Experimental results

formula & method & unit cell volume [Å³] \\
\hline
TiNiO3 (R-3, hexagonal axes, 30 atoms per cell, single crystal, 100 K, single-crystal X-ray diffraction) & experiment & 301.4 \\